Q: What does r2SCAN meta-GGA give for BiCdO2Cl [P21/m, monoclinic]?
A: The electronic contribution to the dielectric constant is 4.39, the frequency of the softest optical mode at the Brillouin-zone center is 68 1/cm, the frequency of the highest optical mode at the Γ point (LO–TO splitting included) is 574 1/cm and the mean polar phonon frequency is 99 1/cm.

Task: estimate the r²SCAN+rVV10 result for KBiS2 [R-3m].
Answer: density ρ 4.83 g cm⁻³, energy above the convex hull of competing phases -74 meV per atom and crystal binding energy relative to isolated atoms 3.36 eV per atom

Q: What does r²SCAN+U give for Zn2Al3CrO8 [R-3m, rhombohedral]?
A: The density ρ is 4.82 g cm⁻³ and the energy above the convex hull of competing phases is 2 meV per atom.

Q: What does r2SCAN meta-GGA give for CaGe3Sb3Te [P4/mmm, tetragonal]?
A: The density ρ is 5.77 g cm⁻³, the energy above the convex hull of competing phases is 326 meV per atom, the crystal binding energy relative to isolated atoms is 3.11 eV per atom and the electronic density of states at the Fermi level N(EF) is 0.59 per eV per atom.

Task: estimate the DFT (PBE) result for Ba3Al8 [Immm, orthorhombic].
Answer: density ρ 3.44 g cm⁻³, energy above the convex hull of competing phases 45 meV per atom, crystal binding energy relative to isolated atoms 3.22 eV per atom and electronic density of states at the Fermi level N(EF) 0.62 per eV per atom

Q: What does r²SCAN+rVV10 give for Ag2ZnTeI2 [Imm2, orthorhombic]?
A: The total magnetic moment per atom is 0.00 Bohr magnetons per atom.

Task: estimate the PBEsol+DMFT at 600 K with a fixed double counting result for B2 FeCo [Pm-3m] (double counting: fixed, kelvin: 600).
Answer: spectral weight on magnetic ions normalised to the total at the poorer edge of the DMFT energy gap, assigned 0 if there is no gap or a broad band sets it 0.0 %

Q: What does SevenNet-0 (machine-learned potential) give for MoP [P63/mmc]?
A: The V/N is 14.7 Å3/atom.
In experiments on MoP (P-6m2), the volume is 14.35 Å³/atom (diffraction).

Task: estimate the DFT (PBEsol) result for Sr4H4Br3Cl [I4mm, tetragonal].
Answer: effective mass of electrons 0.51 m_e

Q: What does r2SCAN meta-GGA give for cubic double perovskite Ba2LuBiO6?
A: The E_form is -2.67 eV per atom.

Task: estimate the DFT (PBE) result for Cs3MgInSn3 [Pmn21, orthorhombic].
Answer: density ρ 3.92 g cm⁻³, energy above the convex hull of competing phases 21 meV per atom and crystal binding energy relative to isolated atoms 2.19 eV per atom

Q: What does DD-r²SCANH with spin-orbit coupling give for SrCa2I6 [C2/m]?
A: The computed electronic band gap is 5.54 eV.